At the PBEsol level, rock-salt KF shows a shear modulus (Hill average) of 18.23 GPa, a Young's modulus (Hill average) of 46.36 GPa, an elastic constant C11 of 71.61 GPa, an elastic constant C12 of 14.94 GPa, an elastic constant C44 of 13.47 GPa and a highest zone-centre vibration of the computed cell of 202.6 cm⁻¹. As measured, it has a shear modulus of 16 GPa, a Young's modulus of 41 GPa, a C11 of 65.6 GPa (single crystal, 300 K), a C12 of 14.6 GPa (NaCl type, single crystal, 298 K) and a C44 of 12.32 GPa (cubic, single crystal, 295 K). According to PBEsol, Sr (space group No. 225) has a shear modulus (Hill average) of 6.50 GPa, a Young's modulus (Hill average) of 16.64 GPa, an elastic constant C11 of 15.87 GPa, an elastic constant C12 of 10.94 GPa, an elastic constant C44 of 12.15 GPa and a Poisson's ratio (Hill average) of 0.280. Experimentally, it has a shear modulus of 6.03 GPa, a Young's modulus of 15.69 GPa (polycrystal, 298 K), a C11 of 17 GPa (from measured phonon spectra), a C12 of 9.9 GPa (single crystal, 298 K), a C44 of 9.9 GPa (from measured phonon spectra) and a Poisson's ratio of 0.28 (fcc, polycrystal). At the PBEsol level, B₃N₂P (space group No. 119) shows a shear modulus (Hill average) of 253.9 GPa, a Young's modulus (Hill average) of 582.3 GPa, an elastic constant C11 of 615.1 GPa, an elastic constant C12 of 50.64 GPa and an elastic constant C13 of 143.5 GPa. At the PBEsol level, antifluorite Li₂Se shows a shear modulus (Hill average) of 26.86 GPa, a Young's modulus (Hill average) of 64.31 GPa, an elastic constant C11 of 68.33 GPa, an elastic constant C12 of 18.88 GPa, an elastic constant C44 of 28.39 GPa and a highest zone-centre vibration of the computed cell of 461.2 cm⁻¹. According to PBE, rock-salt SrO has a shear modulus (Hill average) of 55.38 GPa, a Young's modulus (Hill average) of 136.5 GPa, an elastic constant C11 of 160.7 GPa, an elastic constant C12 of 46.99 GPa and an elastic constant C44 of 54.40 GPa. In the lab, SrO (Fm-3m) shows a shear modulus of 58.7 GPa, a Young's modulus of 142.3 GPa (300 K, Hill average of single-crystal elastic constants), a C11 of 160.1 GPa (cubic, single crystal, 300 K), a C12 of 42 GPa (single crystal, 200 K) and a C44 of 59 GPa (rock salt, single crystal). At the PET-OMAD-S (machine-learned potential) level, CaAg₃ (space group No. 221) shows a shear modulus (Hill average) of 7.94 GPa, a Young's modulus (Hill average) of 22.90 GPa, a highest zone-centre vibration of the computed cell of 205.1 cm⁻¹, an energy of mixing from Ca and Ag in the Fm-3m structure of -117.5 meV/atom, a Poisson's ratio (Hill average) of 0.442 and a longitudinal speed of sound in a polycrystal of 3.141 km/s. According to PBEsol, B2NP (space group R3m) has a shear modulus (Hill average) of 184.6 GPa, a Young's modulus (Hill average) of 433.7 GPa, an elastic constant C11 of 438.5 GPa, an elastic constant C12 of 98.45 GPa, an elastic constant C13 of 82.39 GPa and an elastic constant C33 of 613.6 GPa. According to PET-OMAD-S (machine-learned potential), MgCdS2 (space group R3m) has a shear modulus (Hill average) of 16.90 GPa, a Young's modulus (Hill average) of 46.21 GPa, an elastic constant C11 of 85.90 GPa, an elastic constant C12 of 46.85 GPa, an elastic constant C13 of 41.16 GPa and an elastic constant C33 of 90.84 GPa. According to PBE, B1 PbTe has a shear modulus (Hill average) of 24.38 GPa, a Young's modulus (Hill average) of 60.50 GPa, an elastic constant C11 of 105.8 GPa, an elastic constant C12 of 5.43 GPa and an elastic constant C44 of 14.35 GPa. In the lab, it shows a shear modulus of 22 GPa (cubic, 293 K, polycrystal average from single-crystal data), a Young's modulus of 56.9 GPa, a C11 of 104 GPa (rock salt, 300 K), a C12 of 7.7 GPa (altaite, 298 K) and a C44 of 13.22 GPa (altaite, 298 K). According to PBEsol, zircon-type YAsO4 (space group I41/amd) has a shear modulus (Hill average) of 56.02 GPa, a Young's modulus (Hill average) of 147.7 GPa, an elastic constant C11 of 236.8 GPa, an elastic constant C12 of 43.46 GPa and an elastic constant C13 of 93.00 GPa. According to PET-OMAD-S (machine-learned potential), rock-salt ScBi (space group No. 225) has a shear modulus (Hill average) of 35.04 GPa, a Young's modulus (Hill average) of 87.70 GPa, an elastic constant C11 of 146.4 GPa, an elastic constant C12 of 15.00 GPa, an elastic constant C44 of 22.37 GPa and a Poisson's ratio (Hill average) of 0.251. At the PBEsol level, CuLaO₂ (space group No. 12) shows a shear modulus (Hill average) of 27.05 GPa, a Young's modulus (Hill average) of 74.99 GPa, a highest zone-centre vibration of the computed cell of 648.6 cm⁻¹, a Poisson's ratio (Hill average) of 0.386, a longitudinal speed of sound in a polycrystal of 5.152 km/s and a transverse speed of sound in a polycrystal of 2.217 km/s. At the PET-OMAD-S (machine-learned potential) level, Sc₂ZnCd (space group No. 225) shows a shear modulus (Hill average) of 33.35 GPa, a Young's modulus (Hill average) of 86.67 GPa, a highest zone-centre vibration of the computed cell of 205.8 cm⁻¹, an energy of mixing from ScZn and ScCd in the Pm-3m structure of 24.06 meV/atom, a Poisson's ratio (Hill average) of 0.299 and a longitudinal speed of sound in a polycrystal of 4.539 km/s. At the PET-OMAD-S (machine-learned potential) level, L12 LaTl₃ shows a shear modulus (Hill average) of 18.95 GPa, a Young's modulus (Hill average) of 50.19 GPa, an elastic constant C11 of 66.74 GPa, an elastic constant C12 of 37.98 GPa, an elastic constant C44 of 22.80 GPa and a Poisson's ratio (Hill average) of 0.324. At the PET-OMat-S (machine-learned potential) level, MoTaW2 (space group P4/mmm) shows a shear modulus (Hill average) of 97.30 GPa, a Young's modulus (Hill average) of 259.2 GPa, an elastic constant C11 of 382.8 GPa, an elastic constant C12 of 215.2 GPa, an elastic constant C13 of 175.6 GPa and an elastic constant C33 of 419.1 GPa. According to PBE+D3(BJ), WSeS (space group No. 164) (periodic 4/4 multilayer) has a shear modulus (Hill average) of 47.33 GPa, a Young's modulus (Hill average) of 113.2 GPa and a Poisson's ratio (Hill average) of 0.195. According to PET-OMat-S (machine-learned potential), Fe₂CoAg (space group No. 47) has a shear modulus (Hill average) of 43.28 GPa, a Young's modulus (Hill average) of 114.8 GPa, a Poisson's ratio (Hill average) of 0.327, a longitudinal speed of sound in a polycrystal of 4.393 km/s, a transverse speed of sound in a polycrystal of 2.228 km/s and an elastic Debye temperature of 314.1 K. At the PET-OMAD-S (machine-learned potential) level, CsCl-type RbCl shows a shear modulus (Hill average) of 11.35 GPa, a Young's modulus (Hill average) of 28.56 GPa, an elastic constant C11 of 43.28 GPa, an elastic constant C12 of 7.98 GPa, an elastic constant C44 of 8.38 GPa and a Poisson's ratio (Hill average) of 0.259. In the lab, RbCl (cubic, Fm-3m) shows a Young's modulus of 21 GPa (polycrystal, 293 K). In the lab, RbCl (rock salt, Fm-3m) shows a shear modulus of 7.61 GPa (298 K, Hill average from single-crystal stiffnesses, ultrasonic pulse) and a Poisson's ratio of 0.296 (300 K, Hill average of single-crystal elastic constants, resonance). According to PBEsol, KYS₂ (space group No. 166) (P = 4 GPa) has a shear modulus (Hill average) of 36.10 GPa, a Young's modulus (Hill average) of 91.36 GPa, an elastic constant C11 of 119.3 GPa, an elastic constant C12 of 36.82 GPa and an elastic constant C13 of 43.55 GPa. According to PET-OMat-S (machine-learned potential), NiCu4 (space group R-3m) has a shear modulus (Hill average) of 59.97 GPa, a Young's modulus (Hill average) of 159.4 GPa, an elastic constant C11 of 261.0 GPa, an elastic constant C12 of 112.6 GPa, an elastic constant C13 of 94.41 GPa and an elastic constant C33 of 272.5 GPa. At the optB88-vdW level, wurtzite CdTe shows a shear modulus (Hill average) of 10.43 GPa, a Young's modulus (Hill average) of 28.72 GPa, an elastic constant C11 of 52.92 GPa, an elastic constant C12 of 35.90 GPa and an elastic constant C13 of 27.26 GPa. Experimentally, CdTe (F-43m) has a shear modulus of 14.2 GPa. Experimentally, CdTe (zincblende, F-43m) has a Young's modulus of 37 GPa. At the PBE level, K4ZnAsP (space group R3m) shows a shear modulus (Hill average) of 8.07 GPa, a Young's modulus (Hill average) of 20.78 GPa, a highest zone-centre vibration of the computed cell of 379.3 cm⁻¹, an energy of mixing from K4ZnP2 and K4ZnAs2 in the R-3m structure of 0.956 meV/atom, a Poisson's ratio (Hill average) of 0.288 and a longitudinal speed of sound in a polycrystal of 3.538 km/s. According to PBEsol, B₂AlP₂Sb (space group No. 156) has a shear modulus (Hill average) of 72.73 GPa, a Young's modulus (Hill average) of 177.9 GPa, an elastic constant C11 of 204.2 GPa, an elastic constant C12 of 54.00 GPa and an elastic constant C13 of 48.36 GPa. At the PET-OMAD-S (machine-learned potential) level, Li₂CuAs (space group No. 194) shows a shear modulus (Hill average) of 38.39 GPa, a Young's modulus (Hill average) of 93.03 GPa, an elastic constant C11 of 154.1 GPa, an elastic constant C12 of 46.75 GPa, an elastic constant C13 of 9.17 GPa and an elastic constant C33 of 82.08 GPa.